cubic Fr4H3F [Pm-3m]; r²SCAN; r2SCAN band gap before spin-orbit correction 2.16 eV
orthorhombic BaSeCl [Immm]; r²SCAN; r2SCAN band gap before spin-orbit correction 1.52 eV
orthorhombic GeOSe [I2_12_12_1]; r²SCAN; r2SCAN band gap before spin-orbit correction 1.86 eV
tetragonal Ag2SO4 (silver sulfate) [I-42m]; r²SCAN; r2SCAN band gap before spin-orbit correction 1.34 eV; vs lab value: Ag2SO4 (orthorhombic, Fddd): band gap = 3.86 eV (powder, 300 K, UV-vis-NIR diffuse reflectance)
monoclinic YB5O9 (yttrium pentaborate) [P2_1/c]; r²SCAN; r2SCAN band gap before spin-orbit correction 6.14 eV
monoclinic HgIn4I2Cl2 [C2/m]; r²SCAN; r2SCAN band gap before spin-orbit correction 0.17 eV
rhombohedral Ti2FeNiSb2 [R3m]; r²SCAN; r2SCAN band gap before spin-orbit correction 1.09 eV
Li2HgGeO4 [I-42m]; r²SCAN; r2SCAN band gap before spin-orbit correction 1.54 eV
triclinic C18H10Cl2N2O [P-1]; r²SCAN; r2SCAN band gap before spin-orbit correction 3.08 eV
tetragonal In2SnTe [I-42d]; r²SCAN; r2SCAN band gap before spin-orbit correction 0.13 eV
Ag2Al2SeS3 [C2]; r²SCAN; r2SCAN band gap before spin-orbit correction 2.31 eV
RbBiOsO6 [P312]; r²SCAN; r2SCAN band gap before spin-orbit correction 0.82 eV